Computed values

Ca₃Ga₄Al₂ intermetallic in C2/m, (010) slab, d_slab = 8.8 Å by DFT-PBEsol -> density of states within about 0.2 eV of the Fermi level 0.622 states/eV per atom
gold arsenide (Au₂As) in Fm-3m by SCAN -> density of states within about 0.2 eV of the Fermi level 0.272 states/eV per atom, mean Fermi velocity 8.816 10⁵ m/s
Ta₄Ni intermetallic in Fmmm by DFT-PBEsol -> density of states within about 0.2 eV of the Fermi level 1.119 states/eV per atom
gamma′-Ni₃Al in Pm-3m by DFT (LDA) (remark: doubtful: the run may have ended in a false, metastable or unconverged electronic or spin state) -> density of states within about 0.2 eV of the Fermi level 1.149 states/eV per atom, mean Fermi velocity 2.166 10⁵ m/s, largest spin moment on one atom 0.000 μB; vs experimental value: ordered moment 0.075 μB (cubic Cu3Au type (L1_2), for Ni, magnetisation)
Sn3Cu2In in P-6m2 by DFT-HSE06 -> density of states within about 0.2 eV of the Fermi level 0.405 states/eV per atom
TiSTe in Aem2 by BEEF-vdW -> density of states within about 0.2 eV of the Fermi level 0.494 states/eV per atom
niobium platinum sulfide (NbPtS₄) in P2/m by DFT (LDA) -> density of states within about 0.2 eV of the Fermi level 0.593 states/eV per atom
Sc₃Ni₂Hg intermetallic in P4/mmm, same cell size and shape as Sc₃Ni₂Zn by DFT-PBEsol -> density of states within about 0.2 eV of the Fermi level 0.725 states/eV per atom